First-principles data

| crystal | symmetry | case | theory | remark | result | lab value |
|---|---|---|---|---|---|---|
| magnesite (MgCO₃) | R-3c, #167 | - | DFT-PBE | - | V/N 9.6 Å3/atom | volume = 9.31 Å³/atom (diffraction) |
| Sr2Rh3Ir | R-3m | - | DFT (r2SCAN) | - | calculated band gap 0.00 eV | - |
| BaAgAuTe₂ | Pnma, #62 | - | r²SCAN+rVV10 | - | shear modulus μ 16.9 GPa; modulus of elasticity 45 GPa | - |
| Co₂CrBr₆ | Pc, #7 | - | r²SCAN+U+rVV10 | the magnetic order is undecided | maximum magnetic moment on an individual atom 3.54 μ_B; Js 0.11 T; magnetic energy difference ΔE = E_other − EFM (lowest-energy other order) -19 meV per magnetic atom | - |
| Ti2Ir2AlB2 | Cmmm | - | DFT (r2SCAN) | - | density ρ 10.70 g/cm³; E_coh 6.70 eV/atom; density of states at the Fermi level 0.29 per eV per atom | - |
| MgCdZnS₃ | P3m1, #156 | - | DFT-PBEsol | - | directionally averaged long-wavelength refractive index 2.326 | - |
| MgHg₂ZnS₄ | Pmn2₁, #31 | - | at 0 K, r²SCAN | - | largest linear electro-optic coefficient at constant strain 6.66 pm/V; clamped n³r/ε in the optimal direction (ε parallel to the applied field) 7.90 pm/V; largest n³r at constant strain 102.6 pm/V | - |
| Zn₃Te₂I₂ | P-4m2, #115 | - | r²SCAN+D4 | - | density ρ 5.22 g/cm³; decomposition energy (negative if stable) 5 meV per atom | - |
| LiFe₂F₆ | P321, #150 | - | DFT (r2SCAN) | the magnetic order is undecided | net magnetization 0.66 μB per atom | - |
| HgS | P6₂22, #180 | - | DFT-PBE | - | density ρ 8.08 g/cm³; decomposition energy (negative if stable) 109 meV per atom; E_coh 1.66 eV/atom; density of states at the Fermi level 0.02 per eV per atom | HgS (phase not stated): density = 8.1 g/cm³ (given as specific gravity), cohesive energy = 398.3 kJ/mol (enthalpy of atomisation at 298 K) |
| Na₂Ti₃S₆ | R-3, #148 | - | r²SCAN+rVV10 | the magnetic order is undecided | net magnetization 0.18 μB per atom | - |
| InBN₂ | P-4m2, #115 | +1% biaxial strain in the (001) plane, other dimensions held | GW (G0W0 from PBEsol) | - | calculated band gap 1.58 eV | - |